DFT results

With hybrid DFT (HSE06), we obtain for OsS2 [Pnnm, no. 58] a computed minimum direct band gap of 1.13 eV.

Calculations on HAlO2 [Pmn21] (+3% biaxial strain in the (001) plane) with DFT-PBEsol yield a V/N of 7 Å^3/atom. Experiment gives unstrained HAlO2 (Pmn21) a volume of 7.05 Å³/atom (diffraction).